Simulation summary

1. Mn-Au compound MnAu2 (space group Pnma): r2SCAN mean Bader charge on manganese atoms 1.01 e, mean Bader charge on gold atoms -0.51 e
2. tantalum palladium germanide TaPdGe (space group P-62m): HSE06 (remark: doubtful: it includes the strain energy of another functional's geometry) E_form -0.5 eV per atom
3. lanthanum platinum silicide LaPt3Si2 (space group C2/m): r2SCAN avg. Bader vol. (La) 20.5 Å^3, avg. Bader vol. (Pt) 21.5 Å^3, avg. Bader vol. (Si) 11.8 Å^3
4. Mg3ZnO4 (space group Cmmm), interstitial H: DD-RSH-CAM (1+/1-) charge transition level above the VBM 5.79 eV, (1+/1-) charge transition level below the CBM 1.36 eV
5. titanium platinum indium silicide Ti8Pt8InSi7 (space group F-43m): PBEsol volume per atom 17 Å^3/atom
6. iron rhodium boride Fe2Rh6B (space group Fm-3m): r2SCAN interband ε_2 at 0.5 eV 93, interband ε_2 at 0.75 eV 73, interband ε_2 at 1 eV 46, interband ε_2 at 1.25 eV 45, interband ε_2 at 1.5 eV 48, interband ε_2 at 2 eV 39
7. Ca(001) on a scheelite-structured CaWO4(112) substrate: r²SCAN+rVV10 interfacial separation 0.59 Å
8. lutetium bismuth oxide LuBiO4 (space group C2/c), CB electrons: r²SCAN + spin-orbit coupling (remark: The undoped crystal's own electrons and holes change the coefficient by 10 μV/K or more up to 10¹⁸ per cm³ at 900 K, and the second set's often at heavier doping and lower temperature too. Those values hang on the gap, and on giving electrons and holes the same relaxation time. r2SCAN usually makes a gap too narrow. HSE06 gives these bands a gap of 2.07 eV) thermoelectric power at 600 K and a carrier density of 1e+18 cm⁻³ -436 μV/K, thermoelectric power at 600 K and a carrier density of 1e+19 cm⁻³ -244 μV/K, thermoelectric power at 600 K and a carrier density of 1e+20 cm⁻³ -92 μV/K
9. rutile SnO2 (space group P42/mnm), F on O's site next to a vacancy of Sn: HSE06 (remark: F_O–v_Sn can rearrange into a lower defect; shallow levels aren't counted) lowest stable charge state -3 e
10. barium cadmium titanium selenide BaCdTiSe4 (space group P21/m), +1% biaxial strain parallel to (100): MACE-MPA-0 (machine-learned potential) (remark: doubtful: it relaxed to a cell whose proportions differ from the given one's by over 8%) energy relative to the unstrained structure 0.373 meV atom⁻¹, average in-plane normal stress (+ tensile, − compressive) 0.178 GPa
11. SiSeBr (space group P2/m): r²SCAN+rVV10 m_h* (7° from c*) 0.40 m_e, hole effective mass at 7° from the a axis 1.7 m_e, b-axis hole effective mass 2.7 m_e
12. La8P3OTe4 (space group R-3m): r²SCAN+rVV10 interband ε_2 at 3 eV 5.5, interband ε_2 at 5 eV 8.0
13. PbFeBrCl4 (space group P-1): r²SCAN+U+rVV10 Pb 6s PDOS per atom integrated over occupied states 2.0, band center ε_6s − E_VBM of occupied Pb states -6.06 eV, Pb 6p PDOS per atom integrated over occupied states 1.3, Fe 3d PDOS per atom integrated over occupied states 5.8, band center ε_3d − E_VBM of occupied Fe states -5.75 eV, Br 4p PDOS per atom integrated over occupied states 5.4
14. lithium manganese oxide Li3Mn2O5 (space group P-1): r²SCAN+U volume per atom 9 Å^3/atom
15. nickel zinc boride Ni5Zn2B2 (space group Cmce): r2SCAN NN B–B separation 1.85 Å, first-neighbor distance r(Ni–B) 2.07 Å, first-neighbor distance r(Ni–Zn) 2.51 Å
16. Bi8Ni8O23 (space group Pmc21): r²SCAN+U volume per atom 13 Å^3/atom
17. cubic K(110)/monoclinic HfSe3(001) interface: r²SCAN+rVV10 (remark: this method failed a lab check: work of separation) separation work 1.37 J m⁻²
18. Mg-Hf-Rh compound Mg3HfRh8 (space group P3m1): HSE06 (remark: doubtful: it includes the strain energy of another functional's geometry) E_form -0.5 eV per atom
19. CuCNS (space group P63mc): TPSSh computed energy band gap 2.9 eV; vs measured: band gap 3.6 eV
20. TaMoN (space group P4/nmm): r²SCAN + spin-orbit coupling (remark: The undoped crystal's own electrons and holes change the coefficient by 10 μV/K or more up to 10²¹ per cm³ at 300 K, up to 10²¹ at 600 K and up to 10²¹ at 900 K, and the second set's often at heavier doping and lower temperature too. Those values hang on the overlap, and on giving electrons and holes the same relaxation time. r2SCAN can close a real gap. HSE06 gives these bands no gap) Seebeck coefficient S_a of the undoped material at 300 K 2 μV/K, Seebeck coefficient S_a of the undoped material at 600 K 5 μV/K, Seebeck coefficient S_a of the undoped material at 900 K 8 μV/K, undoped thermopower at 300 K with ∇T along c -4 μV/K, undoped thermopower at 600 K with ∇T along c -7 μV/K, undoped thermopower at 900 K with ∇T along c -10 μV/K
21. K3BP2 (space group C2/c), hole-type charge carriers: r²SCAN + spin-orbit coupling thermoelectric power at 300 K and a carrier density of 1e+18 cm⁻³ 583 μV/K, thermoelectric power at 300 K and a carrier density of 1e+19 cm⁻³ 388 μV/K, thermoelectric power at 300 K and a carrier density of 1e+20 cm⁻³ 213 μV/K, thermoelectric power at 300 K and a carrier density of 1e+21 cm⁻³ 89 μV/K
22. SnGe2Se2S (space group Cmc21): r²SCAN+rVV10 principal EFG component V_zz at the Se site -15.0 ×10²¹ V/m², η of the EFG at Se 0.28, principal EFG component V_zz at the S site -9.37 ×10²¹ V/m², η of the EFG at S 0.66, magnitude of the S quadrupole coupling constant 15.7 MHz, highest NQR transition frequency for S 8.42 MHz
23. NiMnTe (space group F-43m): HSE06 computed energy band gap 0.3 eV
24. strontium copper ruthenium oxide Sr10CuRu4O20 (space group I4/m): r²SCAN shifted to the HSE06 gap zero-frequency electronic refractive index 2.81, high-frequency dielectric constant 7.91, n(589 nm) 2.31, long-wavelength Δn 0.746, 589 nm birefringence 0.097, photon energy at which the direct absorption coefficient reaches 1 μm⁻¹ 1.08 eV
25. La-Mg-Bi compound La2MgBi (space group P4/mmm): r²SCAN+rVV10 interband ε_2 at 0.5 eV 11, interband ε_2 at 0.75 eV 14, interband ε_2 at 1 eV 24, interband ε_2 at 1.25 eV 28, interband ε_2 at 1.5 eV 24, interband ε_2 at 2 eV 24
26. potassium thallium ruthenium oxide KTlRuO4 (space group P-1): r²SCAN+rVV10 effective electron mass at 19° to the a* axis 4.1 m_e, electron effective mass along an axis tilted 15 degrees from [1−11] 14 m_e, electron effective mass along an axis tilted 11 degrees from [1−1−1] 23 m_e
27. NbS (space group P-6m2): PBEsol+DMFT computed energy band gap 0.0 eV
28. Hf-Pt-Zn compound HfPt2Zn (space group I4/mmm): r2SCAN Re(ε) at 633 nm 9.6, dielectric loss factor ε″ at 633 nm wavelength 25
29. magnesium mercury zinc sulfide MgHgZn2S4 (space group R3m), +2.4% biaxial strain parallel to (0001): PET-MAD-S 1.6+D3(BJ) (machine-learned potential) wavenumber of the lowest-lying optical phonon at the Brillouin zone centre (negative if imaginary) 28.70 1/cm
30. LaCuIn (space group P-62m): r2SCAN (remark: without LO-TO splitting) highest phonon wavenumber at q = 0 (without LO–TO splitting) 164 1/cm
31. ZrTaNb6 (space group Amm2): r2SCAN bulk modulus 162 GPa
32. a-Ge16Te35Se49: r²SCAN+rVV10 (remark: a learned potential made the glass) mass density ρ_m 4.816 g/cc, Young modulus 17.251 GPa, mean number of nearest neighbours 2.390, average bond distance 2.519 Å, formation energy -0.047 eV per atom